{"compound": "InAlO₃", "space_group": "R3m", "system": "[11-20] axis strained uniaxially by +0.5%", "method": "DFT-r2SCAN", "E(ε) − E(0) [meV atom⁻¹]": 0.161, "tension-positive uniaxial stress [GPa]": 1.097}
{"compound": "HfRu₄Sn₃", "space_group": "I4/mmm", "method": "DFT-r2SCAN", "Fermi-level DOS including spin-orbit effects [per eV per atom]": 0.20}
{"compound": "RuO₂ (101) (P4₂/mnm)/InP (110) (F-43m) Schottky contact", "method": "r2SCAN+rVV10 with HSE06 band edges", "remark": "this method failed a lab check: a barrier's change between two metals on one substrate", "φ_Bn [eV]": 0.493, "φ_Bp [eV]": 0.889}
{"compound": "R-3m PdCoO2(01-12) on Fd-3m C(110)", "method": "r2SCAN+rVV10", "shortest interatomic distance across the interface [Å]": 1.39}
{"compound": "NaCl-type LiI", "method": "r2SCAN+rVV10", "remark": "without LO-TO splitting", "highest phonon wavenumber at q = 0 (without LO–TO splitting) [cm⁻¹]": 145, "experiment": "LiI (Fm-3m): highest zone-centre phonon 144 cm⁻¹ (film, far-infrared transmission)"}
{"compound": "rhombohedral Ba₂BiTaO₆", "system": "P = 6 GPa", "method": "evGW0@PBEsol", "E_onset (α = 10 μm⁻¹) [eV]": 4.213, "optical reflectivity at a wavelength of 589 nm [%]": 14.83, "index of refraction n for 589 nm light": 2.252, "extinction coefficient κ (λ = 589 nm)": 0.000, "index of refraction n for 193 nm light": 2.792, "extinction coefficient κ (λ = 193 nm)": 1.178}
{"compound": "Sc₂Y₃AlN₆", "space_group": "Cmmm", "method": "DFT-PBEsol", "wavenumber of the lowest-lying optical phonon at the Brillouin zone centre (negative if imaginary) [cm⁻¹]": -272.8}
{"compound": "InAs (100) (F-43m) with a TiN (100) (Fm-3m) overlayer", "method": "r2SCAN+rVV10", "shortest interatomic distance across the interface [Å]": 2.32, "dipole potential step across the interface [eV]": -1.23}
{"compound": "Zr2C", "space_group": "P-3m1", "system": "on the lattice of Ti2C", "method": "PET-MAD-S 1.6 (machine-learned potential)", "C11 [GPa]": 439.0, "C12 [GPa]": 154.1, "C13 [GPa]": 153.3, "C33 [GPa]": 420.6, "C44 [GPa]": -25.91}
{"compound": "Rb₂ScSi₄O₁₀F", "space_group": "I4/m", "method": "DFT-r2SCAN", "phonon free energy F_ph(50 K) [meV atom⁻¹]": 84, "phonon free energy F_ph(100 K) [meV atom⁻¹]": 82, "phonon free energy F_ph(200 K) [meV atom⁻¹]": 73, "phonon free energy F_ph(298 K) [meV atom⁻¹]": 56, "phonon free energy F_ph(600 K) [meV atom⁻¹]": -27, "phonon free energy F_ph(1000 K) [meV atom⁻¹]": -189}
{"compound": "Sr₂La₃Co₄FeO₁₅", "space_group": "R3m", "method": "DFT-HSE06", "computed bandgap E_g for a single spin orientation [eV]": 2.81}
{"compound": "CaZn₂GaSi", "system": "(100)-oriented film, around 8 Å in thickness, indices relative to the ordered structure's axes, outermost Ca exchanged for Sr", "method": "optB88-vdW", "work function Φ [eV]": 3.43}
{"compound": "3C-SiC", "system": "substitutional yttrium on the silicon site", "method": "r2SCAN with HSE06 band edges", "remark": "further charges may be stable", "no. of unpaired e⁻ (charge +1)": 2, "no. of unpaired e⁻ (charge 0)": 1, "no. of unpaired e⁻ (charge -1)": 0.00}
{"compound": "ordered In₀.₅Al₀.₅Sb", "space_group": "R3m", "method": "r2SCAN+rVV10 with HSE06 band edges", "p-type pinning energy E_pin(p) − E_VBM [eV]": -0.67, "E_C − E_F at the n-type dopability limit [eV]": -0.10}
{"compound": "monoclinic CsSnCl₃", "space_group": "P2₁/c", "method": "r2SCAN+rVV10 shifted to the HSE06 gap", "RI (long-wavelength limit)": 1.89, "ε_inf": 3.58, "index of refraction n for 589 nm light": 1.97, "Δn(λ → ∞)": 0.103, "Δn(589 nm)": 0.142, "Abbe number (ν_d)": 16}
{"compound": "ordered Sn₀.₂₅Si₀.₇₅", "space_group": "C2", "method": "DFT-r2SCAN", "formation enthalpy [eV atom⁻¹]": 0.05}
{"compound": "Tl₆SCl₄", "space_group": "P4/mnc", "method": "r2SCAN+rVV10 shifted to the HSE06 gap", "computed optical absorption onset relative to E_g [eV]": 0.23, "direct absorption onset at α = 10 μm⁻¹ [eV]": 2.96, "α_direct at λ = 589 nm [per μm]": 0.00, "maximum theoretical PV efficiency for a 0.5-micrometer-thick absorber (direct absorption only) [%]": 14.3}
{"compound": "Y₂MgAu₃Al₄", "space_group": "P-4m2", "method": "DFT-r2SCAN", "average QTAIM atomic volume of Y [Å^3]": 16.8, "average QTAIM atomic volume of Mg [Å^3]": 6.3, "average QTAIM atomic volume of Au [Å^3]": 35.8, "average QTAIM atomic volume of Al [Å^3]": 12.7}
{"compound": "α-BaCaAlF₇", "method": "DFT-r2SCAN", "frequency of the most intense IR-active phonon [cm⁻¹]": 573, "absolute infrared intensity of the most intense band [km/mol]": 319, "total intensity of the IR-active modes [km/mol]": 2824, "highest polar LO phonon frequency [cm⁻¹]": 688}
{"compound": "2D heterostructure PtSTe/ZrSSe", "method": "r2SCAN+rVV10", "remark": "unreliable, as it has next to no gap", "interlayer binding energy [meV/Å²]": 15.01, "interlayer spacing [Å]": 3.597, "interlayer dipole step [eV]": -0.299}
{"compound": "AlN", "system": "substitutional carbon on the nitrogen site", "method": "DFT-r2SCAN", "remark": "C_N(+4) may not be converged", "E(+/4+) - E_VBM [eV]": -0.43}
{"compound": "LuCuO₂", "space_group": "R-3m", "system": "+2% (10-10) biaxial strain, out-of-plane dimension fixed", "method": "DFT-r2SCAN", "wavenumber of the lowest-lying optical phonon at the Brillouin zone centre (negative if imaginary) [cm⁻¹]": 110.8}
{"compound": "1L-MoSe₂/Al (111)", "method": "r2SCAN+rVV10", "unrelaxed work of separation W_sep [J m⁻²]": 0.416, "interfacial spacing [Å]": 3.15, "contact work function [eV]": 4.05}
{"compound": "MgAlB₄", "space_group": "P6/mmm", "method": "DFT-HSE06", "density of states within about 0.2 eV of the Fermi energy [states/eV per atom]": 0.080}
{"compound": "In₅GaSn", "space_group": "Imma", "method": "DFT-r2SCAN", "absorption cross section per unit volume of a small sphere in water from 400 to 700 nm [μm²/μm³]": 4.0, "absorption cross section per unit volume of a small sphere in water from 700 to 1350 nm [μm²/μm³]": 0.95}
{"compound": "HfMo₂Al₂", "space_group": "P4/mbm", "method": "DFT-r2SCAN", "density of states at the Fermi level [per eV per atom]": 0.31}
{"compound": "In0.5Ga0.5As/In0.125Al0.75Ga0.125As0.625Sb0.375 on In0.9375Ga0.0625P(001)", "method": "HSE06 + SOC", "conduction band discontinuity ΔE_c (positive if higher in In₀.₁₂₅Al₀.₇₅Ga₀.₁₂₅As₀.₆₂₅Sb₀.₃₇₅) [eV]": 0.878, "valence band discontinuity ΔE_v (positive if higher in In₀.₅Ga₀.₅As) [eV]": -0.0363, "computed band gap of In₀.₅Ga₀.₅As [eV]": 0.687, "computed band gap of In₀.₁₂₅Al₀.₇₅Ga₀.₁₂₅As₀.₆₂₅Sb₀.₃₇₅ [eV]": 1.53}
{"compound": "Y2CO", "space_group": "C2/c", "method": "DFT-r2SCAN", "stiffness coefficient c46 [GPa]": 1.8}
{"compound": "AgIn₄Ga", "space_group": "I4/mcm", "method": "DFT-r2SCAN", "bulk elastic modulus [GPa]": 50}
{"compound": "Ag₂CuNiF₆", "space_group": "P2₁/c", "method": "r2SCAN+U", "stiffness coefficient c46 [GPa]": 1.3}
{"compound": "Cu(PF₆)F", "space_group": "Imma", "method": "r2SCAN+U", "average QTAIM atomic volume of Cu [Å^3]": 9.0, "average QTAIM atomic volume of P [Å^3]": 2.2, "average QTAIM atomic volume of F [Å^3]": 13.7}
{"compound": "SrPtO3", "space_group": "R-3", "system": "(11-20) surface, 8.3 Å film", "method": "DFT-r2SCAN", "CBM depth below vacuum [eV]": 3.65}